Computed values

We ran r2SCAN on As1 Si1 Th2 in #123 and found that its magnetic moment is 0.00 μB/atom. We ran PBEsol, at 300 K with vibrations on Heusler ScPd₂Al in #225 and found that its volume at 300 K with vibrations by PBEsol is 15.87 Å³ per atom. We ran r2SCAN+rVV10 on Cs1 K3 Se4 in #5 and found that its magnetic moment is 0.00 μB/atom. When fluorite-type NiSi₂ is calculated with PBE, the volume is 13.5 Å³/atom. Experiment gives NiSi2 (Fm-3m) a volume of 13.17 Å³/atom (diffraction). When a free-standing 2D crystal of O1 Pb1 in #31 (4L) is calculated with MACE-MPA-0+D3(BJ) (machine-learned potential) (remark: doubtful), the cleavage energy is 0.56 J/m2. When W2XeS4 in P-6m2 is calculated with r2SCAN+rVV10, the theoretical band gap is 1.67 eV. We ran r2SCAN, from the Fermi surface on Li1 Mn1 Te2 in #123 and found that its mean plasma frequency is 4.06 eV. We ran HSE06 on GaAsH2Cl2 in Imm2 and found that its theoretical band gap is 3.84 eV. We ran r2SCAN+rVV10 on KMnOBr2 in P4/mbm and found that its magnetic moment is 0.00 μB/atom. When Nb2 Zr1 in #227 is calculated with r2SCAN, the density is 7.61 g/cm³, the energy above competing phases is 57 meV/atom, the cohesive energy is 6.13 eV/atom and the states at Fermi level is 1.82 per eV per atom. When spinel Lu₂CdSe₄ (under biaxial strain of +0.5% in the (110) plane) is calculated with PBEsol, the hole mass (harmonic mean over directions) is 0.278 m_e, the energy relative to the unstrained cell is 0.318 meV/atom and the mean in-plane stress, positive in tension is 0.458 GPa. When Au2 K1 Zn3 in #191 is calculated with r2SCAN, the density is 8.59 g/cm³, the cohesive energy is 2.25 eV/atom and the states at Fermi level is 0.23 per eV per atom. When Cl3 Li1 Mn1 in #2 is calculated with r2SCAN, the largest atomic moment is 4.43 μB, the magnetisation is 0.28 T and the lead of parallel spins over the best other order is -27 meV per magnetic atom. We ran r2SCAN on Ga1 Ni2 Y2 in #71 and found that its magnetic moment is 0.00 μB/atom. We ran PBE on the (010) surface of SrTh2Pt3 in Cmcm and found that its surface energy is 0.38 J/m2. We ran LDA on GaAlN2 in P3m1 and found that its theoretical smallest direct gap is 2.885 eV. When Cd1 Sb1 Te3 Tl1 in #9 is calculated with r2SCAN+rVV10, the shear modulus is 13 GPa and the Young's modulus is 32 GPa. We ran r2SCAN on L12-ordered CoNi₃ and found that its largest atomic moment is 1.95 μB, its magnetisation is 1.12 T, its size of the spin polarisation at Fermi level is 77 % and its lead of parallel spins over the best other order is 86 meV per magnetic atom. When Co0.25Ni0.75 (alloy, fcc, Fm-3m) is measured, the saturation moment per atom is 0.876 μB (298 K). When CoNi3 (Fm-3m) is measured, the ordered moment is 1.9 μB (for Co, neutron diffraction). We ran r2SCAN+rVV10 on N2 Sr1 Ti1 in #129 and found that its static dielectric constant is 24.3. We ran r2SCAN+rVV10 on Fe1 I3 Tl1 in #62 and found that its formation energy is -0.48 eV/atom. When H1 Mn1 O2 in #1 is calculated with r2SCAN+U, the largest atomic moment is 3.42 μB, the magnetisation is 0.00 T and the lead of parallel spins over the best other order is -7.3 meV per magnetic atom. When Bi2 Mg1 Yb1 in #129 is calculated with r2SCAN, the formation energy is -0.60 eV/atom. We ran HSE06+D3 on BiBr3 in C2/m and found that its theoretical least direct gap is 3.43 eV, its density is 5.45 g/cm³ and its energy above competing phases is -305 meV/atom. Measurements on BiBr3 (P21/c) find a density of 5.7 g/cm³ (298 K). We ran PBEsol on Ge1 Sn1 Te2 in #12 and found that its formation energy is -0.18 eV/atom.